GeHfS4 (space group Cmc21, no. 36)
functional: r2SCAN+rVV10
remark: without LO-TO splitting
highest optical phonon frequency at Γ: 520 cm-1

Ge2C3 (space group R3m)
functional: GFN1-xTB (tight binding)
lowest ω_opt(Γ) (< 0 if imaginary): -175.6 cm-1

AuBa2In3Pd4 (space group P-4m2, no. 115)
functional: r2SCAN meta-GGA
small-sphere absorption in water over the 400–700 nm range: 29 μm²/μm³
small-sphere absorption in water over the 700–1350 nm range: 5.9 μm²/μm³

Ag2Au4Ba3Mg2 (space group P-3m1, no. 164)
functional: r2SCAN meta-GGA
small-sphere absorption in water over the 400–700 nm range: 34 μm²/μm³
small-sphere absorption in water over the 700–1350 nm range: 6.3 μm²/μm³

F6Mn2Sr (space group P-31m, no. 162)
functional: r2SCAN+U
per-axis rms displacement of Sr atoms from equilibrium at 0 K: 0.043 Å
per-axis rms displacement of Mn atoms from equilibrium at 0 K: 0.047 Å
per-axis rms displacement of F atoms from equilibrium at 0 K: 0.070 Å

CuCr2Te4 (space group Fd-3m)
functional: r2SCAN meta-GGA
formation enthalpy: -0.40 eV atom⁻¹

InLu2Ni2 (space group Cmmm, no. 65)
functional: r2SCAN meta-GGA
B0: 92 GPa

F2N3Sc4 (space group C2/m, no. 12)
functional: r2SCAN meta-GGA
B0: 136 GPa

Ba2IrO6Rh (space group C2/m, no. 12)
functional: r2SCAN meta-GGA
E_hull: 3 meV atom⁻¹
crystal binding energy relative to isolated atoms: 5.22 eV atom⁻¹
ρ_calc: 7.98 g/cm3
energy of formation including the spin-orbit interaction: -1.861 eV atom⁻¹

BaS3Sn (space group Pnma, no. 62), V_{Sn} center, in the growth limit that most favours this defect
functional: r2SCAN+rVV10 with HSE06 band edges
formation energy (charge +2, Fermi level at VBM): -0.10 eV
formation energy (charge 0, Fermi level at VBM): 1.63 eV
formation energy (charge -1, Fermi level at VBM): 3.38 eV
formation energy (charge -2, Fermi level at VBM): 4.61 eV
formation energy (charge -3, Fermi level at VBM): 7.03 eV
formation energy (charge -4, Fermi level at VBM): 8.63 eV

GaInO4Zn (space group R3m, no. 160), Na_{Ga} center, 1 of 4 replaced
functional: r2SCAN+D3(BJ)
calculated width of the largest electronic gap close to EF: 1.819 eV
calculated E_gap (HOMO-LUMO): 0.000 eV
experiment: undoped GaInO4Zn (R-3m): band gap = 3.27 eV (powder, optical gap)

GaMg2 (space group P63/mmc, no. 194), Ca_{Mg} center, 1 of 36 replaced
functional: MS0
remark: doubtful: it includes the strain energy of another functional's geometry
substitution energy: -1.19 eV

La2Ni4PSb3 (space group P-4m2, no. 115)
functional: r2SCAN meta-GGA
interband imaginary permittivity ε″ at 3 eV: 10
interband imaginary permittivity ε″ at 5 eV: 8.0

YMo6Se8 (space group R-3), (10-11) surface, ending in half a plane of Y over Se
functional: r2SCAN meta-GGA
surface energy σ: 0.43 J m⁻²

CsCl-type IrSc, (110)-oriented surface, slab thickness = 9.0 Å
functional: r2SCAN+rVV10
WF: 4.35 eV

Bi2S3 (space group R-3c)
functional: r2SCAN+rVV10
unsigned quadrupole coupling constant (QCC) of S: 10.2 MHz
highest NQR transition frequency for S: 5.10 MHz

P63/mmc Sm(0001) on Fm-3m CaF2(110)
functional: r2SCAN+rVV10 with HSE06 band edges
remark: this method failed a lab check: a barrier's change between two metals on one substrate; 4f levels left out
n-type SBH: 1.90 eV
p-type SBH: 7.60 eV

O8ScSi2Ta (space group I-4m2, no. 119), for T = 300 K
functional: r2SCAN meta-GGA
cubic anharmonic force as a percentage of the harmonic force at classical thermal displacements: 12
four-phonon scattering as a percentage of all scattering of heat-carrying phonons: 3
coherence contribution to lattice thermal conductivity in percent: 2

Ba3LaO9Pu2 (space group P3m1, no. 156)
functional: r2SCAN+U
main component Vzz of the EFG tensor at La: 0.28 ×10²¹ V/m²
(Vxx − Vyy)/Vzz at the La site: 0.00
unsigned quadrupole coupling constant (QCC) of La: 1.41 MHz
highest NQR transition frequency for La: 0.301 MHz

Rb2MnCl6 (space group Fm-3m), spins up-up-down-down
functional: PBEsol+U
largest local spin magnetic moment μ_spin: 3.529 Bohr magnetons
energy relative to the ferromagnetically initialized state: -4.628 meV per Mn atom

GaLa2Ni4Si3 (space group P-4m2, no. 115)
functional: r2SCAN meta-GGA
average vacancy-set energy: 1.54 eV

La3Ir2PtZn3 (space group P-62m)
functional: r2SCAN meta-GGA
C11: 117 GPa
C12: 76.0 GPa
C13: 83.0 GPa
C33: 153 GPa
C44: 43.1 GPa

Mg2TiGeSe6 (space group R3)
functional: HSE12s
calculated E_gap: 0.49 eV

F6MoSn (space group P-1, no. 2)
functional: r2SCAN+U
energy separation to the next valence band of the same spin: 0.18 eV